First-principles data

## Si3N4 (Fd-3m), temperature: 300
Boltzmann equation in PET-MAD, on a structure that the potential relaxed and DFT didn't results
proportion of lattice thermal conductivity due to interband phonon tunnelling at room temperature (Boltzmann transport, machine-learned interatomic potential): 1.46 %
4-phonon scattering normalised by total scattering for heat-transporting modes at room temperature (phonon Boltzmann equation, MLFF): 1.5 %
MLIP-BTE mean free path Λ<sub>50</sub> at 50% thermal conductivity accumulation at room temperature: 169.4 nm
κ<sub>ph</sub>(300 K) along a from Boltzmann transport with a machine-learned force field: 105.99 W/(m K)
b-axis lattice thermal conductivity at room temperature (machine-learned interatomic potential, phonon BTE): 105.99 W/(m K)
phonon thermal conductivity along the c axis at room temperature from the BTE with an ML potential: 105.99 W/(m K)
experimental value: Si3N4 (P63/m): thermal conductivity 69 W/(m K) (in the basal plane, 300 K), thermal conductivity 180 W/(m K) (along c, 300 K)

## Cu<sub>3</sub>GeO<sub>4</sub> (C2/c, no. 15), temperature: 300
Boltzmann equation in PET-OMat, on a structure that the potential relaxed and DFT didn't results
proportion of lattice thermal conductivity due to interband phonon tunnelling at room temperature (Boltzmann transport, machine-learned interatomic potential): 26.62 %
4-phonon scattering normalised by total scattering for heat-transporting modes at room temperature (phonon Boltzmann equation, MLFF): 19.9 %
MLIP-BTE mean free path Λ<sub>50</sub> at 50% thermal conductivity accumulation at room temperature: 8.3 nm
κ<sub>ph</sub>(300 K) along a from Boltzmann transport with a machine-learned force field: 1.37 W/(m K)
b-axis lattice thermal conductivity at room temperature (machine-learned interatomic potential, phonon BTE): 1.59 W/(m K)
phonon thermal conductivity along the c axis at room temperature from the BTE with an ML potential: 1.75 W/(m K)